Computed values

Within r²SCAN, ferroelectric NaNO₂ (-1% biaxial strain in the (010) plane) is found to have a lattice parameter b of 5.410 Å, a cell length c of 5.442 Å, a mass density of 2.274 g cm⁻³, an average nearest-neighbor distance of 1.554 Å, a longest Na–X distance (X = first-shell neighbor) of 2.514 Å and an out-of-plane strain normal to (010) of 0.494 %. Measurements on NaNO2 (Imm2) find a = 3.642, b = 5.375, c = 5.653 Å (diffraction, on the paper's own axes). Measurements on unstrained NaNO2 (Imm2) find a density of 2.17 g/cm³.